{"formula": "hexagonal ZrP", "sg": "P6_3/mmc, hexagonal", "case": "hafnium atom occupying a zirconium lattice site (Hf_Zr), 1 out of 16", "xc": "r²SCAN", "unit-cell parameter a [Å]": 3.707, "length of lattice vector c [Å]": 12.54, "average distance from the impurity site to the 6 nearest atoms [Å]": 2.634, "per-atom volume change ΔV/V0 [%]": -0.271}
{"formula": "Si (111)–CoSi interface", "xc": "r²SCAN", "interfacial energy γ [J/m^2]": 1.52}
{"formula": "tetragonal Ba2OTe", "sg": "P4/nmm, tetragonal", "xc": "HSE", "calculated Eg [eV]": 2.61, "lab value": "band gap = 2.93 eV (single crystal, optical absorption edge)"}
{"formula": "cubic Mn3AlB", "sg": "Pm-3m, cubic", "case": "double counting: fixed, bands: pbesol, kelvin: 600", "xc": "PBEsol+DMFT at 600 K with a fixed double counting", "magnetic-ion character at the poorer band edge in DMFT, set to 0 if gapless or if a wide band determines the gap [%]": 0.00}
{"formula": "orthorhombic Sc6Ni5Pt", "sg": "Cmmm, orthorhombic", "xc": "r²SCAN", "bulk modulus B0 [GPa]": 122}
{"formula": "γ-Mg2GeO4", "case": "(110) slab, outermost layer a half layer of MgO2, subsurface MgGeO2", "xc": "r²SCAN", "position of filled surface states above the valence band edge [eV]": 1.60, "depth of empty surface states below the conduction band minimum [eV]": 0.31, "mean of the two principal surface stresses (tension positive) [N/m]": -1.5}
{"formula": "monoclinic NaIn2PaSe4", "sg": "P2/m, monoclinic", "xc": "r²SCAN+rVV10 shifted to the HSE06 gap", "principal refractive index at 589 nm (axis close to the bc-plane normal)": 3.12, "refractive index for 589 nm light polarised parallel to the b-axis": 3.49, "refractive index (589 nm, 3° from c)": 4.03}
{"formula": "trigonal Mo2Al", "sg": "P-3m1, trigonal", "xc": "EAM (force field)", "remark": "without LO-TO splitting", "highest-frequency Γ mode without LO–TO splitting [1/cm]": 279}